DFT results

NaPd2Zn3 [P6/mmm] by PBE -> density 6.72 g/cm^3, decomposition energy (negative if stable) 10 meV atom⁻¹, cohesive energy of the solid 2.36 eV/atom, DOS at the Fermi level 0.23 per eV per atom
iridium, +6.75% shear strain between [001] and [110] by MEAM (force field) -> energy relative to the unstrained structure 54.45 meV atom⁻¹, τ 18.21 GPa
Na2LiP [P63/mmc] by QSGW with the vertex -> vertex-corrected QSGW band gap 2.15 eV, minimum vertical gap E_g,dir at the vertex-corrected QSGW level 2.15 eV
SrSiN2 [I-42d] by r²SCAN -> density 4.54 g/cm^3, decomposition energy (negative if stable) 58 meV atom⁻¹, cohesive energy of the solid 5.34 eV/atom
3R-MoSSe, 2D form, 2 layers by HSEsol (remark: doubtful) -> conduction band minimum below the vacuum level 4.78 eV
CrB-type calcium monosilicide by PBE -> atomic volume 23.8 Å³ per atom; vs measured: volume 24.22 Å³/atom (diffraction)
2H-tin disulfide, +1.6% biaxial strain in the (0001) plane by MACE-MPA-0+D3(BJ) (machine-learned potential) -> atomic volume 22.7 Å³ per atom
2H-LiNbS2 [P63/mmc], -0.5% uniaxial strain along [0001] by PBEsol -> calculated smallest direct gap 1.589 eV